{"compound": "YGa2", "space_group": "P6/mmm", "system": "+3.6% biaxial strain in the (0001) plane, other dimensions held", "method": "PBEsol", "remark": "without LO-TO splitting", "top zone-centre optical mode [1/cm]": 235}
{"compound": "Co2IrMo", "space_group": "P4/mmm, #123", "method": "PBEsol", "remark": "without LO-TO splitting", "top zone-centre optical mode [1/cm]": 233}
{"compound": "Zn2CaO3", "space_group": "I4/mmm, #139", "method": "rigid-ion Morse (force field)", "remark": "without LO-TO splitting", "top zone-centre optical mode [1/cm]": 681}
{"compound": "CsSnAs", "space_group": "P63mc", "method": "LDA", "remark": "without LO-TO splitting", "top zone-centre optical mode [1/cm]": 213}
{"compound": "IrLaSi3", "space_group": "I4mm, #107", "method": "PET-OMAD-S (machine-learned potential)", "remark": "without LO-TO splitting", "top zone-centre optical mode [1/cm]": 383}
{"compound": "B1 zirconium carbide", "method": "r²SCAN", "remark": "without LO-TO splitting", "top zone-centre optical mode [1/cm]": 405, "experimental value": "zone-centre TO phonon = 13 THz, or 434 cm⁻¹ (zone-centre optical mode, TO and LO not distinguished)"}
{"compound": "MoWN2", "space_group": "P-6m2", "method": "r²SCAN", "remark": "without LO-TO splitting", "top zone-centre optical mode [1/cm]": 507}
{"compound": "NiMoWTi", "space_group": "F-43m, #216", "method": "PBEsol", "remark": "without LO-TO splitting", "top zone-centre optical mode [1/cm]": 255}
{"compound": "beryllium tungstate", "space_group": "F-43m, #216", "method": "PET-OMat-S+D3(BJ) (machine-learned potential)", "remark": "without LO-TO splitting", "top zone-centre optical mode [1/cm]": 1050}
{"compound": "Cs2SnI6", "space_group": "Fm-3m", "method": "PBEsol", "remark": "without LO-TO splitting", "top zone-centre optical mode [1/cm]": 157}
{"compound": "Al2W3Ti3", "space_group": "R32, #155", "method": "r²SCAN", "remark": "without LO-TO splitting", "top zone-centre optical mode [1/cm]": 341}
{"compound": "LaCu2", "space_group": "P6/mmm", "system": "at 7.5 GPa", "method": "PBEsol", "remark": "without LO-TO splitting", "top zone-centre optical mode [1/cm]": 214}
{"compound": "cadmium telluride", "system": "+2% biaxial strain parallel to (001), zero out-of-plane strain", "method": "PET-MAD-S 1.6 (machine-learned potential)", "remark": "without LO-TO splitting", "top zone-centre optical mode [1/cm]": 125, "experimental value": "unstrained CdTe (F-43m): highest zone-centre phonon = 141 cm⁻¹ (Raman scattering)"}
{"compound": "AlB2-type niobium diboride", "method": "PBEsol", "remark": "without LO-TO splitting", "top zone-centre optical mode [1/cm]": 818}
{"compound": "HfSTe", "space_group": "F-43m, #216", "method": "PBEsol", "remark": "without LO-TO splitting", "top zone-centre optical mode [1/cm]": 312}
{"compound": "TaCO4", "space_group": "Cmmm, #65", "method": "r2SCAN+rVV10", "remark": "without LO-TO splitting", "top zone-centre optical mode [1/cm]": 1718}